We ran DFT-r2SCAN on tetragonal Pd2BaGe2 (I4/mmm, tetragonal) and found that its formation energy per atom is -0.69 eV/atom.
We ran DFT-r2SCAN on tetragonal Zr2Sb (I4/mmm, tetragonal) and found that its formation energy per atom is -0.74 eV/atom.
When rhombohedral RhMgF6 (R-3, rhombohedral) is calculated with DFT-r2SCAN, the formation energy per atom is -2.51 eV/atom.
We ran DFT-r2SCAN on K3PbF7 (Cm) and found that its formation energy per atom is -2.68 eV/atom.
We ran PBE+U on GdRh6Si4 (P-6m2) and found that its formation energy per atom is -0.98 eV/atom.
When antiperovskite InLu3N (Pm-3m, cubic) is calculated with DFT-PBEsol, the formation energy per atom is -1.08 eV/atom.
When orthorhombic SnKRbS2 (Pnma, orthorhombic) is calculated with r²SCAN+rVV10, the formation energy per atom is -1.11 eV/atom.
When cubic IrGe3 (Im-3, cubic) is calculated with DFT-r2SCAN, the formation energy per atom is 0.07 eV/atom.
We ran DFT-PBE on tetragonal Ni12Y (I4/mmm, tetragonal) and found that its formation energy per atom is -0.12 eV/atom.
When MgAuSb (F-43m) is calculated with DFT-r2SCAN, the formation energy per atom is -0.48 eV/atom.
We ran DFT-r2SCAN on perovskite-type CdGeO3 and found that its formation energy per atom is -1.56 eV/atom.
We ran r²SCAN+rVV10 on Sr(OH)Br (P213) and found that its formation energy per atom is -2.21 eV/atom.
We ran DFT (LDA) on HgZn2S3 (P3m1) and found that its formation energy per atom is -0.65 eV/atom.
When tetragonal HI (P-4, tetragonal) is calculated with r²SCAN+rVV10, the formation energy per atom is 0.03 eV/atom.
When monoclinic SnCaP2S6 (P21, monoclinic) is calculated with r²SCAN+rVV10, the formation energy per atom is -0.84 eV/atom.
In the lab, NbLiO3 (rhombohedral, R3c) shows a formation enthalpy of -1342 kJ/mol (powder, 298 K, oxide melt solution calorimetry with thermochemical cycle). When monoclinic NbLiO3 (C2/c, monoclinic) is calculated with LAK (remark: doubtful: it includes the strain energy of another functional's geometry), the formation energy per atom is -2.69 eV/atom.
We ran DFT-r2SCAN on monoclinic NiGeTe (Pc, monoclinic) (NSP calculation) and found that its formation energy per atom is -0.15 eV/atom.
We ran DFT-r2SCAN on TaOsIrSi (C2/m) and found that its formation energy per atom is -0.57 eV/atom.
We ran DFT-r2SCAN on rhombohedral Cr2SrRb2O8 (R-3m, rhombohedral) and found that its formation energy per atom is -2.34 eV/atom.
We ran DFT-r2SCAN on SrZn2O3 (Immm) and found that its formation energy per atom is -2.06 eV/atom.
We ran DFT-r2SCAN on cubic In5S8 (F-43m, cubic) and found that its formation energy per atom is -0.64 eV/atom.
We ran DFT-r2SCAN on hexagonal Ni6Ge2As (P-62m, hexagonal) and found that its formation energy per atom is -0.25 eV/atom.
We ran r²SCAN+rVV10 on CaHfO2(OH)2 (P21/c) and found that its formation energy per atom is -2.69 eV/atom.
We ran DFT-r2SCAN on Nb3P7 (Cm) and found that its formation energy per atom is -0.68 eV/atom.
In experiments on CsBF4 (Pnma), the formation enthalpy is -1887.8 kJ/mol (298 K). When tetragonal CsBF4 (P4/nbm, tetragonal) is calculated with DFT-r2SCAN, the formation energy per atom is -3.23 eV/atom.
When tetragonal SnZrPb2O6 (I4/m, tetragonal) is calculated with DFT (LDA) (remark: doubtful: it includes the strain energy of another functional's geometry), the formation energy per atom is -2.34 eV/atom.
We ran r²SCAN+rVV10 on hexagonal Nb2Hf3Ge3C (P63/mcm, hexagonal) and found that its formation energy per atom is -0.89 eV/atom.
When Rb2LiAs7 (Cm) is calculated with HSEsol, the formation energy per atom is -0.35 eV/atom.
We ran DFT-r2SCAN on tetragonal ZnCu2Mn (P4/mmm, tetragonal) and found that its formation energy per atom is -0.07 eV/atom.
When LuHSe (P-6m2) is calculated with DFT-r2SCAN, the formation energy per atom is -1.55 eV/atom.
We ran DFT (LDA) on cubic Ni2AuSi (Fm-3m, cubic) (remark: doubtful: it includes the strain energy of another functional's geometry) and found that its formation energy per atom is -0.15 eV/atom.
We ran PET-OMat-S (machine-learned potential) on tetragonal CoFe2Mn (P4mm, tetragonal) and found that its formation energy per atom is 0.00 eV/atom.